crystal & space group & system & theory & remark & result & observed \\
\hline
AgMgGaF$_6$ & P$\bar{3}$1c & - & HSE06 hybrid DFT & - & calculated direct gap E$_g$^dir 4.56 eV; calculated E$_g$^SOC 4.47 eV & - \\
NaSbTeO$_6$ & P312 & - & HSE06 hybrid DFT & - & calculated direct gap E$_g$^dir 4.78 eV & - \\
Er$_2$MgS$_4$ & Fd$\bar{3}$m & - & HSE06 hybrid DFT & 4f levels left out & calculated direct gap E$_g$^dir 2.80 eV & - \\
zero-dimensional perovskite Cs4PbBr6 & R-3c & on the r2SCAN+rVV10 structure & B3LYP & - & calculated direct gap E$_g$^dir 5.14 eV & optical gap 3.94 eV (single crystal, 295 K, optical absorption) \\
NiSO$_4$ & Pnma & - & HSE06 hybrid DFT & - & calculated direct gap E$_g$^dir 5.17 eV & - \\
ScWO$_4$ & P2/c & - & r²SCAN+U & - & calculated direct gap E$_g$^dir 1.62 eV & - \\
Na$_3$Ca$_2$MoO$_6$ & C2/m & - & r²SCAN+U & - & calculated direct gap E$_g$^dir 1.63 eV & - \\
Sr2Fe3O3Se2 & Pbam & - & HSE06 hybrid DFT & - & calculated direct gap E$_g$^dir 3.22 eV & - \\
Ba3CeV2O9 & C2 & - & HSE06 hybrid DFT & - & calculated direct gap E$_g$^dir 2.74 eV & - \\
KBr·H2O & Pmma & - & HSE06 hybrid DFT & - & calculated direct gap E$_g$^dir 5.71 eV; calculated E$_g$^SOC 5.58 eV; calculated smallest same-k valence-to-conduction gap with SOC 5.58 eV & - \\
tetradymite-type Sb$_2$Te$_2$Se & R$\bar{3}$m & - & HSE06 hybrid DFT & - & calculated direct gap E$_g$^dir 0.39 eV & band gap 0.34 eV (296 K, optical transmission) \\
Na$_2$Si$_2$S$_5$ & Cmcm & - & HSE06 hybrid DFT & - & calculated direct gap E$_g$^dir 4.59 eV; calculated E$_g$^SOC 4.55 eV & - \\